DFT results

At the r²SCAN level, MgV3O8 [P1, triclinic] shows a total magnetic moment per atom of 0.08 μ_B/atom. At the r2SCAN+rVV10 level, Ca4SbNTe [Cmcm, orthorhombic] (temp. 300 K) shows an a-axis phonon thermal conductivity κph of 4.8 W m-1 K-1, a κL along b of 2.6 W m-1 K-1 and a lattice thermal conductivity along the c axis of 4.8 W m-1 K-1. At the r2SCAN+rVV10 level, AgBi2Cl8 [P-1, triclinic] shows an E_above_hull of 58 meV atom⁻¹, a cohesive energy of 2.70 eV atom⁻¹, a mass density of 4.07 g/cm^3 and a formation energy E_f calculated with spin–orbit coupling (SOC) of -0.916 eV atom⁻¹. According to r²SCAN, Ca2PdAuAs2 [P-6m2, hexagonal] has a mean Ca Bader volume of 14.0 Å³, a mean Pd Bader volume of 24.1 Å³, a mean Au Bader volume of 27.0 Å³ and a mean As Bader volume of 26.4 Å³. According to HSE, MgBeTe2 [P-4m2, tetragonal] has a computed smallest valence-to-conduction band separation at the same k-point of 2.93 eV, a computed fundamental gap including spin–orbit effects of 2.63 eV and a computed min. direct gap (incl. SOC) of 2.63 eV. At the r²SCAN level, Zn2SnO4 [P4122] shows a dω/dP of the highest-frequency phonon of 5.0 cm-1/GPa, a mode Grüneisen parameter of the highest-frequency phonon of 1.26, a minimum mode Grüneisen parameter for frequencies at or above 50 cm-1 of -0.2 and a B0 of 165 GPa. Experiment gives Zn2SnO4 (inverse cubic spinel, Fd-3m) a bulk modulus of 150 GPa (300 K, high-pressure synchrotron powder XRD). At the r²SCAN level, Ga2Ti7O6 [C2/m, monoclinic] shows a Ga 4s partial density of states at the Fermi level per eV per Ga atom of 0.012, a Ga 4p partial density of states at the Fermi level per eV per Ga atom of 0.079, a Ti 3d partial density of states at the Fermi level per eV per Ti atom of 0.63 and an O 2p partial density of states at the Fermi level per eV per O atom of 0.043. At the r2SCAN+U level, Co3Fe(PO4)4 [Pm] shows a C11 of 143 GPa, a C12 of 5.4 GPa, a C13 of 66.7 GPa, a C22 of 121 GPa, a C23 of 1.5 GPa and a C33 of 177 GPa. At the r²SCAN level, Y12Co5Bi [Immm] (remark: the magnetic order is undecided) shows a largest local moment of 1.52 Bohr magnetons, a μ0M of 0.00 T, a magnitude of the spin polarization at the Fermi level of 0.00 % and an energy by which FM order is favored over the best competing order of -9 meV per magnetic atom. According to PET-OMat-S (machine-learned potential), ordered Cd0.5Hg0.25Zn0.25Se [Ima2, orthorhombic] has a formation energy of -0.52 eV atom⁻¹. According to r2SCAN with HSE06 band edges, a Ni interstitial (Ni_i) in monoclinic ZrO2 (remark: further charges may be stable) has an unpaired-electron count n_unp at a net charge of +3 of 1, an unpaired-electron count n_unp at a net charge of +2 of 0.00, an unpaired-electron count n_unp at a net charge of +1 of 1 and an unpaired-electron count n_unp at a net charge of 0 of 0.00. At the HSE level, Zn on Ga's site in AgZn2GaSe4 [I-42m] (remark: further charges may be stable) shows an E_CBM - E(+/0) of 1.77 eV and an E_CBM - E(0/-) of 1.75 eV. At the r²SCAN level, FeCo5 [P-62m, hexagonal] shows a Fe 3d PDOS per atom integrated over occupied states of 6.7, a centre of gravity of the occupied Fe 3d states with respect to the Fermi energy of -2.80 eV, a Co 3d PDOS per atom integrated over occupied states of 7.8 and a centre of gravity of the occupied Co 3d states with respect to the Fermi energy of -2.63 eV. According to r²SCAN, La2Ni3Al5 [Ibam, orthorhombic] has a zz component of the La electric-field-gradient tensor in its principal axis system of -3.68 ×10²¹ V/m², an EFG asymmetry parameter η at the La site of 0.44, a magnitude of the La quadrupole coupling constant of 18.3 MHz and a max. NQR freq. (La) of 3.85 MHz. At the GGA-PBEsol level, WSb2 [Pnnm, orthorhombic] shows a mass density of 10.50 g/cm^3, a mean nearest-neighbour distance of 2.742 angstrom, a lattice parameter a of 6.448 angstrom, a unit-cell edge length b of 6.997 angstrom, a lattice constant c of 2.997 angstrom and an average W-site bond length (6 nearest neighbors) of 2.756 angstrom. According to r²SCAN, CaRh4As12 [Im-3] has a real permittivity ε′ at 633 nm of 24 and an imaginary permittivity ε″ at 633 nm of 13.